Crystal & Symmetry & System & Theory & Result & experiment \\
\hline
ZrNb$_{3}$C$_{4}$ & Pm$\bar{3}$m, #221 & - & GGA-PBEsol & average linear thermal expansion coefficient at 300 K 5.568 ppm/K; Grüneisen coefficient at a temperature of 300 K 1.844; constant-pressure heat capacity at 300 K 149.68 J/(mol K); S at 298.15 K 133.68 J/(mol K) & - \\
Li & Im-3m & - & GGA-PBEsol & average linear thermal expansion coefficient at 300 K 39.12 ppm/K; Grüneisen coefficient at a temperature of 300 K 0.855; constant-pressure heat capacity at 300 K 23.64 J/(mol K); S at 298.15 K 27.45 J/(mol K) & linear thermal expansion coefficient 45 10⁻⁶/K (298 K), Grüneisen parameter 0.81, heat capacity 24.8 J/(mol K) (298.15 K, evaluated compilation), standard entropy 29.1 J/(mol K) (Na type (bcc), 298 K) \\
CaPd$_{2}$Si$_{2}$ & I4/mmm, #139 & - & GGA-PBEsol & lowest zone-centre optic mode frequency (negative when imaginary) 118.0 cm⁻¹; average linear thermal expansion coefficient at 300 K 12.07 ppm/K; Grüneisen coefficient at a temperature of 300 K 1.860; constant-pressure heat capacity at 300 K 118.20 J/(mol K); S at 298.15 K 151.60 J/(mol K) & - \\
ScPd$_{2}$Si$_{2}$ & I4/mmm, #139 & element: Sc & a learned potential, harmonic, on a structure that the potential relaxed and DFT didn't & upper-to-lower edge frequency ratio of the lowest phonon band gap (machine-learning potential, 1 if no gap) 1.3; ZPE (MLIP) 39.6 meV/atom; vibrational entropy at 298 K from a machine-learning potential 146.0 J/(mol K); MLIP-predicted mean scandium phonon frequency 155 cm⁻¹; single-axis rms vibrational amplitude of scandium at 298 K with a machine learning interatomic potential 0.091 Å & - \\
BaAuP & P6$_{3}$/mmc, #194 & - & PBEsol, harmonic & ω$_{upper}$/ω$_{lower}$ for the first phonon band gap (PBEsol, 1 if none) 1.08; harmonic ZPVE at the GGA-PBEsol level 23.2 meV/atom; vibrational entropy at 298 K (PBEsol) 127.2 J/(mol K); harmonic lattice specific heat at 298 K computed with the PBEsol functional 72.0 J/(mol K) & - \\
tetragonal germanium disulphide (GeS2) & I$\bar{4}$2d, #122 & - & GGA-PBEsol & lowest zone-centre optic mode frequency (negative when imaginary) 90.63 cm⁻¹; average linear thermal expansion coefficient at 300 K 13.24 ppm/K; Grüneisen coefficient at a temperature of 300 K 0.484; constant-pressure heat capacity at 300 K 66.54 J/(mol K); S at 298.15 K 89.04 J/(mol K) & GeS2 (amorphous): linear thermal expansion coefficient 7 10⁻⁶/K; GeS2 (orthorhombic, Fdd2): standard entropy 87.4 J/(mol K) (298 K); GeS2 (phase not stated): heat capacity 15.702 cal/(mol K) (298 K) \\
Ca$_{2}$Bi & I4/mmm, #139 & - & GGA-PBEsol & lowest zone-centre optic mode frequency (negative when imaginary) 50.51 cm⁻¹; average linear thermal expansion coefficient at 300 K 18.21 ppm/K; basal-plane linear expansion coefficient α$_{⊥}$ at 300 K 20.57 ppm/K; c-axis coefficient of thermal expansion (CTE) at 300 K 13.49 ppm/K; Grüneisen coefficient at a temperature of 300 K 1.453; constant-pressure heat capacity at 300 K 74.25 J/(mol K) & - \\
Cu3Au-type Pt$_{3}$Sn & - & at 12 GPa & GGA-PBEsol & lowest zone-centre optic mode frequency (negative when imaginary) 105.8 cm⁻¹; average linear thermal expansion coefficient at 300 K 8.238 ppm/K; Grüneisen coefficient at a temperature of 300 K 2.761; constant-pressure heat capacity at 300 K 99.28 J/(mol K); S at 298.15 K 160.84 J/(mol K) & - \\
blue gold (AuIn$_{2}$) & - & at 2 GPa & GGA-PBEsol & lowest zone-centre optic mode frequency (negative when imaginary) 125.0 cm⁻¹; average linear thermal expansion coefficient at 300 K 14.38 ppm/K; Grüneisen coefficient at a temperature of 300 K 1.975; constant-pressure heat capacity at 300 K 75.72 J/(mol K); S at 298.15 K 136.11 J/(mol K) & - \\
CrMo$_{3}$ & Fm$\bar{3}$m, #225 & - & GGA-PBEsol & average linear thermal expansion coefficient at 300 K 5.530 ppm/K; Grüneisen coefficient at a temperature of 300 K 1.693; constant-pressure heat capacity at 300 K 94.36 J/(mol K); S at 298.15 K 109.76 J/(mol K) & - \\
Ca$_{4}$Te$_{3}$Se & Pm$\bar{3}$m, #221 & - & GGA-PBEsol & mean clamped-ion dielectric constant 6.706; average linear thermal expansion coefficient at 300 K 16.95 ppm/K; Grüneisen coefficient at a temperature of 300 K 1.619; constant-pressure heat capacity at 300 K 197.20 J/(mol K); S at 298.15 K 318.56 J/(mol K); isotropically averaged refractive index n(λ → ∞) 2.590 & - \\
AlB2-type scandium diboride (ScB2) & - & - & GGA-PBEsol & average linear thermal expansion coefficient at 300 K 5.596 ppm/K; Grüneisen coefficient at a temperature of 300 K 1.228; constant-pressure heat capacity at 300 K 48.81 J/(mol K); S at 298.15 K 32.91 J/(mol K) & linear thermal expansion coefficient 7.1 10⁻⁶/K (293 to 873 K, average over directions) \\
Re$_{6}$BeB$_{2}$ & Pbcn, #60 & - & r2SCAN, harmonic & ratio of upper to lower edge energy of the lowest-energy phonon gap with the r2SCAN meta-GGA (taken as 1 if gapless) 1.41; zero-point energy E$_{ZP}$ from r2SCAN phonons 50.7 meV/atom; DFT (r2SCAN) vibrational entropy at T = 298 K 230.4 J/(mol K) & - \\
rocksalt caesium bromide (CsBr) & Fm$\bar{3}$m, #225 & - & PET-OMAD-S (machine-learned potential) & average linear thermal expansion coefficient at 300 K 39.60 ppm/K; Grüneisen coefficient at a temperature of 300 K 1.610; constant-pressure heat capacity at 300 K 52.38 J/(mol K); S at 298.15 K 117.90 J/(mol K) & CsBr (Pm-3m): Grüneisen parameter 2 (283 K), heat capacity 52.2 J/(mol K) (298.15 K), standard entropy 113.1 J/(mol K) (298 K); CsBr (cubic, Pm-3m): linear thermal expansion coefficient 48 10⁻⁶/K (single crystal) \\
TaCrH$_{3}$ & P4/nmm, #129 & element: H & a learned potential, harmonic, on a structure that the potential relaxed and DFT didn't & upper-to-lower edge frequency ratio of the lowest phonon band gap (machine-learning potential, 1 if no gap) 4.51; ZPE (MLIP) 156.6 meV/atom; vibrational entropy at 298 K from a machine-learning potential 72.5 J/(mol K); MLIP-predicted mean hydrogen phonon frequency 1299 cm⁻¹; single-axis rms vibrational amplitude of hydrogen at 298 K with a machine learning interatomic potential 0.129 Å & - \\
ZnBeGe$_{2}$N$_{4}$ & Pc, #7 & element: Ge & r2SCAN+rVV10, harmonic, at constant volume & r²SCAN-calculated harmonic lattice heat capacity C$_{v}$ at 298 K 128.8 J/(mol K) & - \\